{"formula": "zinc-blende magnesium telluride (MgTe)", "xc": "r2SCAN", "overall Grueneisen parameter (T = 300 K)": 0.558, "constant-pressure heat capacity at 300 K [J/(mol K)]": 47.02, "entropy at 298.15 K [J/(mol K)]": 75.24, "lab value": "MgTe (phase not stated): standard entropy 74.5 J/(mol K) (298 K)"}
{"formula": "InS (indium monosulfide)", "sg": "#58", "xc": "r2SCAN", "overall Grueneisen parameter (T = 300 K)": 0.278, "constant-pressure heat capacity at 300 K [J/(mol K)]": 46.36, "entropy at 298.15 K [J/(mol K)]": 69.32, "lab value": "heat capacity 48.1 J/(mol K) (298 K), standard entropy 67 J/(mol K) (298.15 K)"}
{"formula": "rock-salt barium oxide (BaO)", "sg": "#225", "xc": "PBEsol", "overall Grueneisen parameter (T = 300 K)": 1.875, "constant-pressure heat capacity at 300 K [J/(mol K)]": 48.32, "entropy at 298.15 K [J/(mol K)]": 73.70, "lab value": "Grüneisen parameter 1.555 (rock salt, 280 K), heat capacity 47.3 J/(mol K) (298.15 K, evaluated compilation), standard entropy 70.2 J/(mol K) (298 K)"}